Computed values

At the optB88-vdW level, a two-dimensional (2D) nanosheet of WSeTe (two layers, turned 180°, Te over a hollow) shows a binding energy of the two layers of 0.350 J/m².
At the a calculation of effective masses (r2SCAN on HSE06's structure, without spin-orbit coupling) level, Mg4P2Te (No. 166) shows a mean hole mass in r2SCAN of 0.56 mₑ, a density-of-states mass of the electrons of 0.70 mₑ, an electron mass in the lightest direction of 0.29 mₑ, an electron mass in the heaviest direction of 0.31 mₑ, an electrons' distance to the next band at their edge of 0.86 eV and a density-of-states mass of the holes of 1.03 mₑ.
According to r2SCAN meta-GGA, intermetallic LuCuSn (No. 186) has a density of 9.69 g/cm³, an energy above competing phases of 14 meV/atom, a cohesive energy of 4.43 eV/atom and a states at Fermi level of 0.12 per eV per atom.
At the r2SCAN+D4 level, LiNb3I8 (P3m1) shows a density-of-states mass of the electrons of 6.96 mₑ, an electrons' least distance to the next band, among the states near their edge of 0.30 eV, an electron mass in the lightest direction of 12.6 mₑ, an electron mass in the heaviest direction of 20.53 mₑ, an electrons' distance to the next band at their edge of 0.60 eV and a density-of-states mass of the holes of 2.41 mₑ.
According to r2SCAN+rVV10, averaged at 300 K, intermetallic CsAu2Bi (No. 129) has a mean hole mass of 0.56 mₑ.
At the DFT (PBEsol) level, scandium gallium aluminum nitride (ScGa2AlN4) (No. 65) shows a density of 5.781 g/cm³, a mean distance to the nearest neighbour of 2.080 Å, a lattice constant a of 6.016 Å, a lattice constant b of 8.462 Å, a lattice constant c of 3.018 Å and a mean distance from the Ga site to its 6 nearest neighbours of 2.127 Å.
At the r2SCAN+rVV10 level, sodium nickel oxide (Na3Ni10O20) (No. 51) (remark: the magnetic order is undecided) shows a largest atomic moment of 0.80 μB, a magnetisation of 0.00 T and a lead of parallel spins over the best other order of 0.0 meV per magnetic atom.
According to DFT (PBE), HgCrF6 (R-3) has a density of 5.07 g/cm³, an energy above competing phases of -27 meV/atom and a cohesive energy of 3.47 eV/atom.
At the PET-MAD-S 1.6 (machine-learned potential) level, alpha-beryllium sulphate (-1.2% biaxial strain in the (001) plane) shows a volume of 11.4 Å³/atom. As measured, unstrained BeSO4 (I-4) has a volume of 11.59 Å³/atom (diffraction).
At the r2SCAN+rVV10 level, lithium manganese oxide (Li2MnO2) (No. 1) shows an energy of formation of -1.94 eV/atom.
According to r2SCAN meta-GGA, strontium platinum germanide (SrPtGe3) (No. 107) has a volume of 20.6 Å³/atom.
According to r2SCAN meta-GGA, barium gold arsenide (BaAu2As2) (No. 139) has a net moment of 0.00 μB/atom.